In the laboratory, ErMn2Ge2 (I4/mmm, 10 atoms per cell, polycrystal, 300 K, powder X-ray diffraction) shows a unit cell volume of 170.3 Å³.